PBEsol+DMFT predicts that cubic Cu1 S1 (space group F-43m) has a Sommerfeld parameter γ of 3.770 mJ/(mol K²).
PET-OMAD-S (machine-learned potential) predicts that cubic Hf3 O8 Sn1 (space group P-43m) has a frequency of the lowest Γ-point optical mode (negative values denote imaginary frequencies) of 107.3 1/cm, an average linear thermal expansion coefficient at 300 K of 7.511 ×10⁻⁶ K⁻¹, a Grüneisen γ(300 K) of 1.725, a heat capacity at constant pressure (300 K) of 232.3 J/(mol K) and a standard entropy at 298.15 K of 241.2 J/(mol K). In experiments on Hf3 O8 Sn1 (alloy, Pbcn), the linear thermal expansion coefficient is 4 10⁻⁶/K (303 to 1073 K, approximate mean over 30 to 800 degC).
r2SCAN+rVV10 gives orthorhombic Ba2 Ge1 Sb1 Se5 (space group Cmc21) an energy above the ground-state hull of 36 meV/atom, an E_coh per atom of 4.03 eV/atom, a DOS at the Fermi level of 0.07 per eV per atom, a bare Sommerfeld coefficient of 1.62 mJ/(mol K²), a calculated density of 5.41 g cm⁻³ and a heat of formation with spin-orbit effects included of -1.266 eV/atom.
r2SCAN+rVV10 predicts that amorphous Zn77In13Si10 oxide (remark: a learned potential made the glass) has a vibrational entropy at 300 K of 2.68 k_B per atom and a zero-point energy of 64.0 meV/atom.
r²SCAN predicts that monoclinic Al1 Ba2 Zn3 (space group Cm) has an energy above the ground-state hull of 30 meV/atom, an E_coh per atom of 2.24 eV/atom, a DOS at the Fermi level of 0.69 per eV per atom, a bare Sommerfeld coefficient of 9.78 mJ/(mol K²) and a calculated density of 5.01 g cm⁻³.
PET-OMat, harmonic, at constant volume, on a structure that the potential relaxed and DFT didn't gives orthorhombic Mn2 O5 Y2 (space group Pnnm) a harmonic vibrational heat capacity at T = 298 K using a machine-learning force field (MLFF) of 188.1 J/(mol K).
a learned potential, harmonic, on a structure that the potential relaxed and DFT didn't predicts that orthorhombic Pt1 Sr3 Zn3 (space group Imm2) has a MLIP ratio of the top to the bottom of the first phonon gap (1 if gapless) of 1.17, a MLIP zero-point energy E_ZPE of 18.9 meV/atom and a S_vib (298 K, MLIP) of 315.0 J/(mol K).
r²SCAN predicts that tetragonal Ca2 Cu4 Ga3 Ni1 (space group P-4m2) has an energy above the ground-state hull of 97 meV/atom, an E_coh per atom of 3.54 eV/atom, a DOS at the Fermi level of 0.47 per eV per atom, a bare Sommerfeld coefficient of 11.0 mJ/(mol K²) and a calculated density of 5.96 g cm⁻³.
r2SCAN+rVV10 predicts that Hf0.6Zr0.28Si0.12O2 glass (remark: a learned potential made the glass) has a vibrational entropy at 300 K of 2.29 k_B per atom and a zero-point energy of 72.2 meV/atom.
PBEsol+DMFT gives a (110)-oriented B2 ZrCo surface (11.1 Å thin film) (remark: not the ground state) a Sommerfeld parameter γ of 6.398 mJ/(mol K²).
GGA-PBEsol gives rhombohedral Al1 Ga1 N2 (space group R3m) a frequency of the lowest Γ-point optical mode (negative values denote imaginary frequencies) of 111.9 1/cm, an average linear thermal expansion coefficient at 300 K of 3.539 ×10⁻⁶ K⁻¹, an α_⊥c(300 K) of 3.557 ×10⁻⁶ K⁻¹, a linear thermal expansion coefficient parallel to the c axis at 300 K of 3.501 ×10⁻⁶ K⁻¹, a Grüneisen γ(300 K) of 0.826 and a heat capacity at constant pressure (300 K) of 66.24 J/(mol K).
r2SCAN, harmonic, at constant volume gives orthorhombic Al2 Be1 O6 Ti1 (space group Pnma) a harmonic heat capacity C_V at 298 K (r2SCAN) of 158 J/(mol K).
first-order quasi-harmonic phonons in HSE06 (with r2SCAN's k-mesh correction) predicts that Y2ZrO5 (space group Pnma) has an orientationally averaged CLTE at T = 300 K calculated with HSE06 of 8.7 ×10⁻⁶ K⁻¹, a HSE06 average coefficient of linear thermal expansion between 300 and 1000 K of 9.9 ×10⁻⁶ K⁻¹, a HSE06 Grüneisen parameter γ at 300 K of 1.70, a rate of pressure rise with temperature at constant volume (HSE06, 300 K) of 4.69 MPa/K, a HSE06-calculated bulk modulus in the Reuss approximation at T = 300 K of 176.4 GPa and an isobaric molar heat capacity at 300 K using the HSE06 hybrid functional of 159.2 J/(mol K).
PBEsol+DMFT gives tetragonal P2 Ru2 Sc1 (space group I4/mmm) a Sommerfeld parameter γ of 4.675 mJ/(mol K²).
r²SCAN predicts that tetragonal Pu5 Si3 (space group I4/mcm) has an energy above the ground-state hull of 0.0 meV/atom, an E_coh per atom of 4.37 eV/atom, a DOS at the Fermi level of 1.06 per eV per atom, a bare Sommerfeld coefficient of 20.00 mJ/(mol K²), a calculated density of 11.61 g cm⁻³ and a heat of formation with spin-orbit effects included of -0.577 eV/atom. As measured, it has a density of 11.982 g/cm³ (X-ray) and a formation enthalpy of -416 kJ/mol (polycrystal, 298 K, exchange reactions).
PBEsol+DMFT predicts that tetragonal Ag5 Rh4 (space group I4/mmm) has a Sommerfeld parameter γ of 42.966 mJ/(mol K²).
r2SCAN, quasi-harmonic to first order, at constant pressure, with the electrons' part, if any predicts that orthorhombic Mg4 Se5 Zn1 (space group Cmc21) has a r2SCAN-calculated heat capacity Cp at 300 K of 232 J/(mol K).
PBEsol+DMFT gives tetragonal Ca1 Co2 Ge1 P1 (space group I4mm) (in the SrCo2GeP lattice) a Sommerfeld parameter γ of 7.605 mJ/(mol K²).
r²SCAN gives monoclinic Co1 Ti1 Zr1 (space group P21/m) an energy above the ground-state hull of 147 meV/atom, an E_coh per atom of 5.16 eV/atom, a DOS at the Fermi level of 0.82 per eV per atom, a bare Sommerfeld coefficient of 5.82 mJ/(mol K²) and a calculated density of 6.42 g cm⁻³.
PET-OMAD-S (machine-learned potential) predicts that tetragonal Ge1 Si2 Sn1 (space group P-4m2) has a frequency of the lowest Γ-point optical mode (negative values denote imaginary frequencies) of 77.24 1/cm, an average linear thermal expansion coefficient at 300 K of 3.740 ×10⁻⁶ K⁻¹, an α_⊥c(300 K) of 1.942 ×10⁻⁶ K⁻¹, a linear thermal expansion coefficient parallel to the c axis at 300 K of 7.336 ×10⁻⁶ K⁻¹, a Grüneisen γ(300 K) of 0.480 and a heat capacity at constant pressure (300 K) of 88.52 J/(mol K).
r²SCAN predicts that trigonal Au2 Ga2 Sc1 Y1 (space group P-3m1) has an energy above the ground-state hull of 6 meV/atom, an E_coh per atom of 4.30 eV/atom, a DOS at the Fermi level of 0.33 per eV per atom, a bare Sommerfeld coefficient of 4.74 mJ/(mol K²), a calculated density of 9.45 g cm⁻³ and a heat of formation with spin-orbit effects included of -0.887 eV/atom.
PBEsol+DMFT gives Mg2NiS4 (space group Imma) a Sommerfeld parameter γ of 8.036 mJ/(mol K²).
r²SCAN gives tetragonal Ag2 Al2 Sr1 (space group I4/mmm) an energy above the ground-state hull of 49 meV/atom, an E_coh per atom of 3.19 eV/atom, a DOS at the Fermi level of 0.47 per eV per atom, a bare Sommerfeld coefficient of 5.50 mJ/(mol K²) and a calculated density of 5.37 g cm⁻³.
r²SCAN predicts that Li4Np3TiS8 (space group R-3m) has an energy above the ground-state hull of 61 meV/atom, an E_coh per atom of 4.78 eV/atom, a DOS at the Fermi level of 0.10 per eV per atom, a bare Sommerfeld coefficient of 3.7 mJ/(mol K²), a calculated density of 5.33 g cm⁻³ and a heat of formation with spin-orbit effects included of -1.765 eV/atom.
r²SCAN gives ZrNiSi2 (space group Cmcm) an energy above the ground-state hull of 9 meV/atom, an E_coh per atom of 5.69 eV/atom, a DOS at the Fermi level of 0.19 per eV per atom, a bare Sommerfeld coefficient of 1.84 mJ/(mol K²) and a calculated density of 5.89 g cm⁻³.
r²SCAN gives orthorhombic Ba1 Ca5 Mg6 (space group Cmmm) an energy above the ground-state hull of 41 meV/atom, an E_coh per atom of 1.95 eV/atom, a DOS at the Fermi level of 0.84 per eV per atom, a bare Sommerfeld coefficient of 23.8 mJ/(mol K²) and a calculated density of 2.03 g cm⁻³.
r²SCAN gives glassy Co0.77P0.23 (remark: a learned potential made the glass) a vibrational entropy at 300 K of 3.32 k_B per atom and a zero-point energy of 41.6 meV/atom.
PBEsol+DMFT predicts that hexagonal Al2 Fe3 Ge1 (space group P63/mmc) has a Sommerfeld parameter γ of 118.50 mJ/(mol K²).
r2SCAN+rVV10 predicts that monoclinic Ag1 Pd1 Te4 (space group C2/m) has an energy above the ground-state hull of 28 meV/atom, an E_coh per atom of 3.11 eV/atom, a DOS at the Fermi level of 0.41 per eV per atom, a bare Sommerfeld coefficient of 5.82 mJ/(mol K²), a calculated density of 7.80 g cm⁻³ and a heat of formation with spin-orbit effects included of -0.165 eV/atom.
r²SCAN gives monoclinic Hf2 S4 V1 (space group C2/m) an energy above the ground-state hull of 23 meV/atom, an E_coh per atom of 5.79 eV/atom, a DOS at the Fermi level of 0.33 per eV per atom, a bare Sommerfeld coefficient of 5.46 mJ/(mol K²), a calculated density of 6.82 g cm⁻³ and a heat of formation with spin-orbit effects included of -1.611 eV/atom.
r²SCAN gives tetragonal B2 Ir1 W2 (space group P4/mbm) an energy above the ground-state hull of 64 meV/atom, an E_coh per atom of 7.40 eV/atom, a DOS at the Fermi level of 0.29 per eV per atom, a bare Sommerfeld coefficient of 3.40 mJ/(mol K²), a calculated density of 17.09 g cm⁻³ and a heat of formation with spin-orbit effects included of -0.297 eV/atom.
r²SCAN predicts that hexagonal Ce2 Ni12 P7 (space group P-6) has an energy above the ground-state hull of 24 meV/atom, an E_coh per atom of 4.94 eV/atom, a DOS at the Fermi level of 0.66 per eV per atom, a bare Sommerfeld coefficient of 32.6 mJ/(mol K²) and a calculated density of 7.61 g cm⁻³.